formula, source, volume of the conventional unit cell [Å³]
"Co3W (P63/mmc, 8 atoms per cell, quoted from experiment)", experimental, 93
"Co2AlNb (L2_1 (Heusler), Fm-3m, Z = 4)", experimental, 210